Simulation summary

Task: estimate the r2SCAN meta-GGA result for Sr₂RhO₄ (I4/mmm).
Answer: energy above hull 12 meV/atom, cohesive energy 5.12 eV/atom, states at Fermi level 0.30 per eV per atom, unenhanced Sommerfeld coefficient 4.90 mJ/(mol K²) and density 5.94 g/cm³
In experiments on Sr2RhO4 (I41/acd), the Sommerfeld coefficient is 17.71 mJ/(mol K²) (from 1.5 to 7 K, from the heat capacity, on a single crystal).

Task: estimate the r2SCAN+rVV10 result for La3RhNTe (P21/m).
Answer: energy above hull 112 meV/atom, cohesive energy 5.62 eV/atom, states at Fermi level 0.50 per eV per atom, unenhanced Sommerfeld coefficient 7.14 mJ/(mol K²), density 6.12 g/cm³ and formation energy with spin-orbit coupling -1.314 eV/atom